{"compound": "V₄Co₅", "space_group": "I4/mmm, #139", "method": "DFT (r2SCAN)", "electric field gradient Vzz at V [×10²¹ V/m²]": -0.72, "quadrupole asymmetry parameter for vanadium": 0.29, "V NQCC (absolute value) [MHz]": 0.901, "highest NQR transition frequency for V [MHz]": 0.191}
{"compound": "Ca2Mg2NiAs3", "space_group": "P63/mmc", "method": "DFT (r2SCAN)", "plasma frequency ωp [eV]": 2.33, "Fermi velocity vF (rms) [×10⁵ m/s]": 3.76, "λ × ρ0 [×10⁻¹⁶ Ω m²]": 40.9, "minimum plasma energy ħω_p [eV]": 0.27, "largest principal value of ωp [eV]": 2.85, "ρλ along the most favorable axis [×10⁻¹⁶ Ω m²]": 27.5}
{"compound": "Ba₂In₃Al₄Sn", "space_group": "P-4m2, #115", "method": "DFT (r2SCAN)", "450 nm reflectance [%]": 63, "550 nm reflectance [%]": 61, "633 nm reflectance [%]": 60, "650 nm reflectance [%]": 60}
{"compound": "Ti₂Ir₅GaB₂", "space_group": "P4/mbm, #127", "method": "DFT (r2SCAN)", "maximum ρλ over the transport axes [×10⁻¹⁶ Ω m²]": 137}
{"compound": "TaMnFeGe", "space_group": "F-43m", "system": "at 600 K", "method": "DFT (r2SCAN)", "median mean free path (MFP) of heat-conducting phonons [nm]": 22, "median vg of heat-carrying phonons [km s⁻¹]": 2.9, "median phonon scattering time for heat-carrying modes [ps]": 7.0}
{"compound": "SrInAs", "space_group": "Pnma, #62", "system": "electron transport", "method": "r2SCAN + SOC", "remark": "The undoped crystal's own electrons and holes change the coefficient by 10 μV/K or more up to 10²⁰ per cm³ at 300 K, up to 10²¹ at 600 K and up to 10²¹ at 900 K, and the second set's often at heavier doping and lower temperature too. Those values hang on the overlap, and on giving electrons and holes the same relaxation time. r2SCAN can close a real gap. HSE06 gives these bands no gap", "(S²σ/τ)_max at room temperature [×10¹⁰ W/(m K² s)]": 3.8, "(S²σ/τ)_max at T = 600 K [×10¹⁰ W/(m K² s)]": 11, "(S²σ/τ)_max at T = 900 K [×10¹⁰ W/(m K² s)]": 16}
{"compound": "Ga5N4Sb", "space_group": "R3m", "system": "+1% biaxial strain in the (0001) plane", "method": "r2SCAN+rVV10", "density of states within about 0.2 eV of the Fermi energy [states/eV per atom]": 0.123, "strain-induced change in total energy [meV/atom]": 2.836, "average in-plane stress (tensile positive) [GPa]": 3.232}
{"compound": "Ba3CaRh2O9", "space_group": "C2/c", "method": "DFT (r2SCAN)", "density of states at the Fermi level [per eV per atom]": 0.32}
{"compound": "LiHg2TlSe2S2", "space_group": "C2", "method": "AM05", "remark": "doubtful: it includes the strain energy of another functional's geometry", "alloy formation enthalpy from the I-42m parent compounds LiHg₂TlS₄ and LiHg₂TlSe₄ [meV/atom]": 1.580}
{"compound": "AcOCl(100)", "space_group": "P4/nmm, #129", "system": "10.5 Å film", "method": "optPBE-vdW", "surface electron affinity (EA) [eV]": 2.04}
{"compound": "C12H14N2O10U", "space_group": "P-1", "method": "r2SCAN+rVV10 shifted to the HSE06 gap", "refractive index at 589 nm in a direction 38° from the b axis": 1.65, "refractive index n for 589 nm light polarised at 36° to the c axis": 1.74, "n(589 nm) at 34° from the a axis": 1.83}
{"compound": "CoIn₇V₈O₂₈", "space_group": "P1, #1", "method": "r2SCAN+U", "calculated density [g/cm3]": 4.87, "E_hull (compound itself excluded from the hull) [meV/atom]": 26}
{"compound": "BaCeCl₆", "space_group": "C2/m, #12", "method": "r2SCAN+rVV10", "energy separation between the two highest valence bands [eV]": 0.06}
{"compound": "YF₃", "space_group": "P6₃/mmc, #194", "method": "DFT (r2SCAN)", "ΔEf [eV per atom]": -4.42, "lab value": "YF3 (orthorhombic, Pnma): formation enthalpy -1718 kJ/mol, or -4.451 eV/atom"}
{"compound": "PbLuF₅", "space_group": "C2/c, #15", "method": "DFT (r2SCAN)", "avg. Bader vol. (Pb) [Å3]": 19.7, "avg. Bader vol. (Lu) [Å3]": 11.1, "avg. Bader vol. (F) [Å3]": 12.9}
{"compound": "ScTa₂(P₂O₇)₃", "space_group": "P2₁/c, #14", "method": "DFT (r2SCAN)", "V/N [Å³/atom]": 13.8}
{"compound": "Cs₃TeO₃F₃", "space_group": "R3, #146", "method": "hybrid DFT (HSE06)", "calculated direct band gap [eV]": 4.78, "bandgap calculated with spin–orbit coupling (SOC) [eV]": 4.79, "calculated lowest direct bandgap including spin-orbit interaction [eV]": 4.79}
{"compound": "YRh₂Au", "space_group": "P4/mmm, #123", "method": "DFT (r2SCAN)", "ε″ (interband, 3 eV)": 20, "ε″ (interband, 5 eV)": 9.8}
{"compound": "TlP", "space_group": "F-43m", "method": "Boltzmann equation in r2SCAN", "Wigner coherence term as a fraction of the total lattice thermal conductivity at room temperature (r2SCAN, Boltzmann transport) [%]": 1.00, "r2SCAN BTE mode-averaged phonon linewidth normalized by frequency at room temperature [%]": 0.70}
{"compound": "K₂TlPO₄", "space_group": "I-42m, #121", "method": "HLE16", "calculated minimum direct band gap [eV]": 4.883}
{"compound": "HfNiSi₃", "space_group": "P2/m, #10", "system": "+1.6% biaxial strain in the (100) plane, other dimensions held", "method": "DFT-PBEsol", "density of states within about 0.2 eV of the Fermi energy [states/eV per atom]": 0.199, "strain-induced change in total energy [meV/atom]": 9.091, "average in-plane stress (tensile positive) [GPa]": 6.045}
{"compound": "V2CoRh9", "space_group": "P4/mmm", "method": "DFT (r2SCAN)", "maximum spin moment within an atomic sphere [μB]": 2.26}
{"compound": "La2Mg4CoPd", "space_group": "Amm2", "method": "DFT (r2SCAN)", "calculated electronic band gap [eV]": 0.00}
{"compound": "Rb₂ThF₆", "space_group": "P-62m, #189", "system": "O incorporated on the F sublattice, site 3f at 0.22 0 0, in the growth that favours it most", "method": "r2SCAN with HSE06 band edges", "defect formation energy at mid-gap [eV]": 1.19}
{"compound": "NaTeF₅", "space_group": "Pnma, #62", "method": "DFT (r2SCAN)", "V/N [Å³/atom]": 15.2, "lab value": "volume 15.44 Å³/atom (diffraction)"}
{"compound": "ferroelectric BaAl₂O₄", "system": "at 300 K", "method": "DFT (r2SCAN)", "phonon thermal conductivity along the a axis [W/mK]": 0.98, "LTC along the b-axis [W/mK]": 0.98, "c-axis lattice thermal conductivity [W/mK]": 2.2}
{"compound": "BaLiSeF", "space_group": "P4/nmm, #129", "method": "hybrid DFT (HSE06)", "electron band mass [mₑ]": 0.59}
{"compound": "GaGeV₈S₁₆", "space_group": "P-4m2, #115", "method": "DFT (r2SCAN)", "energy above hull (E_hull) [meV/atom]": 2, "cohesive energy Ec [eV per atom]": 4.60, "calculated density [g/cm3]": 3.81}
{"compound": "Rb₂AgNbS₄", "space_group": "Fddd, #70", "system": "Nb vacancy defect, in the growth that favours it most", "method": "r2SCAN+rVV10 with HSE06 band edges", "remark": "further charges may be stable", "formation energy in the +2 charge state with the Fermi level at the valence band maximum [eV]": 0.60, "formation energy in the +1 charge state with the Fermi level at the valence band maximum [eV]": -0.04, "formation energy in the 0 charge state with the Fermi level at the valence band maximum [eV]": 1.60, "formation energy in the -1 charge state with the Fermi level at the valence band maximum [eV]": 3.53, "formation energy in the -3 charge state with the Fermi level at the valence band maximum [eV]": 10.02}
{"compound": "YIr₂Ge₄", "space_group": "Pnma, #62", "method": "DFT (r2SCAN)", "plasma frequency ωp [eV]": 2.95, "Fermi velocity vF (rms) [×10⁵ m/s]": 4.66, "λ × ρ0 [×10⁻¹⁶ Ω m²]": 28.7, "minimum plasma energy ħω_p [eV]": 1.53, "largest principal value of ωp [eV]": 4.36, "ρλ along the most favorable axis [×10⁻¹⁶ Ω m²]": 14.4}
{"compound": "CaThV2O8", "space_group": "I-4", "method": "r2SCAN+U", "calculated density [g/cm3]": 5.52, "E_hull (compound itself excluded from the hull) [meV/atom]": 20}
{"compound": "Ag₂AsPSe₄", "space_group": "P1, #1", "method": "r2SCAN and r2SCAN+rVV10", "remark": "signs depend on the cell's orientation", "electronic contribution to the Pockels coefficient r22 [pm/V]": -3.46, "electronic contribution to the Pockels coefficient r11 [pm/V]": -2.31, "electronic contribution to the Pockels coefficient r43 [pm/V]": -1.02, "electronic contribution to the Pockels coefficient r63 [pm/V]": -2.20, "electronic contribution to the Pockels coefficient r32 [pm/V]": -0.78, "electronic contribution to the Pockels coefficient r53 [pm/V]": -1.40}